Reported measurements

| composition | volume of the unit cell [Å³], lab-measured |
|---|---|
| Te3Pb2O8 (Cmcm, Z = 12, 293 K, diffraction) | 2620 |
| Zr2H16SN3O6F9 (C2/m, Z = 4, diffraction) | 1340 |
| Li2MoO4 (R-3, hexagonal axes, 126 atoms per cell) | 1700 |
| BaHCl (PbFCl type, P4/nmm, Z = 2) | 140 |
| NpAs (NaCl type, Fm-3m, 8 atoms per cell) | 199 |
| ZrCr2 (P63/mmc, 12 atoms per cell, powder XRD) | 188 |
| CsPbI3 (Pnma, Z = 4, 293 K, diffraction) | 888 |
| SiC (fcc, F-43m, Z = 4) | 82 |